When I1 La3 O4 [P4/mmm, No. 123] is calculated with r2SCAN+rVV10, the ΔEf is -3.5 eV/atom. We ran HSE06 on I1 N1 Zr1 [Cmcm, No. 63] and found that its calculated direct band gap is 2.65 eV. When BiMnTaO6 [P312] is calculated with r2SCAN, the ΔEf is -2.3 eV/atom. We ran r2SCAN on LiSbO3 [Pnna] and found that its ΔEf is -1.9 eV/atom. When Sb3 Si1 Zr5 [P63/mcm, No. 193] is calculated with PBEsol, quasi-harmonic to first order, the average linear thermal expansion coefficient from 300 to 1000 K calculated with PBEsol is 9.6 ×10⁻⁶ K⁻¹, the direction-averaged linear CTE at 300 K from PBEsol is 9.1 ×10⁻⁶ K⁻¹, the mode-averaged Grüneisen parameter at 300 K calculated with the PBEsol functional is 1.77 and the thermal pressure coefficient αK_T at 300 K (PBEsol) is 3.40 MPa/K. When Ag is calculated with r2SCAN, the mean Fermi velocity ⟨vF⟩ is 14.65 10⁵ m/s. We ran PBEsol on zinc-blende BeS (under 3 GPa) and found that its bulk elastic modulus is 109 GPa. When BeS (F-43m) at ambient pressure is measured, the bulk modulus is 105 GPa. When Fe2 Na1 O3 [C2, No. 5] is calculated with r2SCAN+U, the ΔEf is -1.6 eV/atom. When Cr2 Ni1 Se4 [C2/m, No. 12] is calculated with r2SCAN, the ΔEf is -0.7 eV/atom. When YSbSiO6 [P312] is calculated with HSE06, the calculated direct band gap is 6.14 eV. When La2 Mg1 Ni2 [P4/mbm, No. 127] is calculated with r2SCAN, the volume is 23 A^3/atom. We ran r2SCAN on La2CrVO6 [P21/c] and found that its volumetric mass density is 6.65 g/cc, its ΔE vs. competing phases is 2 meV atom⁻¹ and its cohesive energy Ec is 6.54 eV/atom. We ran r2SCAN+U on Mg4 Mn2 O8 Ti1 [I4/mmm, No. 139] and found that its volume is 11 A^3/atom. When Eu2 Ir2 Si1 [C2/c, No. 15] is calculated with r2SCAN, the largest atomic magnetic moment is 6.73 μB, the magnetisation μ0M is 1.53 T, the Fermi-level spin polarization magnitude is 55 % and the energy change from FM to the most stable non-FM ordering is 8 meV per magnetic atom. We ran PBEsol+D3(BJ) on ZnSiN2 [R3m] (+1.5% biaxial strain in the (0001) plane) and found that its hole effective mass (harmonic mean over directions) is 0.516 m_0. When Cr9 Pd1 Rb2 S16 [P1, No. 1] is calculated with r2SCAN, the volume is 19 A^3/atom.